[measured] TbMg3 (Fm-3m, Z = 4, diffraction): unit cell volume = 388.4 Å³, or 24.27 Å³ per atom
[measured] HfTe5 (Cmcm, 24 atoms per cell, diffraction): unit cell volume = 790.8 Å³, or 32.95 Å³ per atom
[measured] NbSe2 (P63/mmc, 6 atoms per cell, X-ray diffraction): unit cell volume = 129.3 Å³, or 21.54 Å³ per atom
[measured] YCo3B2 (P6/mmm, 6 atoms per cell, diffraction): unit cell volume = 67.06 Å³, or 11.18 Å³ per atom
[measured] Rb2ZnH12S2O14 (P21/c, 62 atoms per cell, 293 K, diffraction): unit cell volume = 685.1 Å³, or 11.05 Å³ per atom
[measured] NaFe3Al6(Si6O18)(BO3)3O3F (buergerite, R3m, hexagonal axes, 150 atoms per cell): unit cell volume = 1568 Å³, or 10.45 Å³ per atom
[measured] TmH2 (Fm-3m, 12 atoms per cell, diffraction): unit cell volume = 131.9 Å³, or 10.99 Å³ per atom
[measured] TbTiGe (P4/nmm, 6 atoms per cell, diffraction): unit cell volume = 124.6 Å³, or 20.76 Å³ per atom
[measured] HoCoSi2 (Cmcm, Z = 4, diffraction): unit cell volume = 245.8 Å³, or 15.36 Å³ per atom
[measured] Rb2TbO3 (Cmc21, 24 atoms per cell, diffraction): unit cell volume = 491.7 Å³, or 20.49 Å³ per atom
[measured] PbSe (Fm-3m, Z = 4, 300 K): unit cell volume = 232.6 Å³, or 29.08 Å³ per atom
[measured] Bi2Te3 (tellurobismuthite, R-3m, hexagonal axes, Z = 3): unit cell volume = 510.7 Å³, or 34.05 Å³ per atom
[measured] Tb (hexagonal, P63/mmc, 2 atoms per cell): unit cell volume = 63.86 Å³, or 31.93 Å³ per atom
[measured] Co(OH)2 (β, CdI2 type, P-3m1, Z = 1, X-ray diffraction): unit cell volume = 40.46 Å³, or 8.09 Å³ per atom
[measured] BaAl4 (Al4Ba type, I4/mmm, 10 atoms per cell): unit cell volume = 235 Å³, or 23.50 Å³ per atom
[measured] KF (fcc, Fm-3m, 8 atoms per cell, 0 K, extrapolated from room temperature to static limit, zero-point motion removed): unit cell volume = 148.9 Å³, or 18.61 Å³ per atom